First-principles data

C [Fd-3m] (-1.2% uniaxial strain along [111]) was studied in DFT-PBEsol, where its volume equals 5.6 Å³/atom. Experiment gives unstrained C (Fd-3m) a volume of 5.67 Å³/atom (diffraction).
Within DFT-PBEsol, Al1 Co3 [Pm-3m] (spins parallel) is found to have a volume of 11.0 Å³/atom.
Within r²SCAN+U, Ba3UZr2O9 [P-3m1] is found to have a volume of 15.8 Å³/atom.
Within DFT (r2SCAN), Nd4 O4 Se3 [Amm2] is found to have a volume of 20.1 Å³/atom. When it is measured, the volume is 19.66 Å³/atom (293 K, diffraction).
Ba3Sc2Bi4 [C2/m] was studied in r²SCAN+rVV10, where its volume equals 38.8 Å³/atom.
Within r²SCAN+D4, La1 Te3 [Cmcm] is found to have a volume of 32.6 Å³/atom.
cubic KTaO3 (+0.5% uniaxial strain along [110]) was studied in DFT (LDA), where its volume equals 12.3 Å³/atom. Experiment gives unstrained KTaO3 (Pm-3m) a volume of 12.69 Å³/atom (298 K, diffraction).
Within r²SCAN+rVV10, Ac1 Rb3 Te6 Y2 [C2/m] is found to have a volume of 38.9 Å³/atom.